compound & symmetry & system & theory & calculated bandgap energy [eV] & experimental value \\
\hline
Ba$_3$Lu$_4$O$_9$ & R32 & -2% biaxial strain in the (0001) plane & HSE06 & 4.79 & unstrained Ba3Lu4O9 (R3): band gap = 5.64 eV (powder, diffuse reflectance) \\
CuZnCl$_3$ & Cmc2$_1$ & - & RS-DDH & 4.10 & - \\
MgZn$_3$O$_4$ & Cm & - & DD-r²SCANH with spin-orbit coupling & 4.25 & MgZn3O4 (alloy, P63mc): band gap = 3.83 eV (film, optical absorption) \\
CoAsS & Pca21 & - & HSE06 & 1.77 & band gap = 0.75 eV (cobaltite, 298 K) \\
Bi$_2$InCrO$_6$ & P2$_1$/c & - & HSE06 & 2.81 & - \\
K4AsH & C2/c & - & HSE06 & 1.11 & - \\
RhPdAs & - & (10-10)-oriented film, about 11 Å thick (on the ordered crystal's own axes), with Ni for the outermost Pd & HISS & 0.00 & - \\
Ag$_3$Zn$_2$F$_7$ & I4/mmm & at 16 GPa & PBEsol & 1.00 & - \\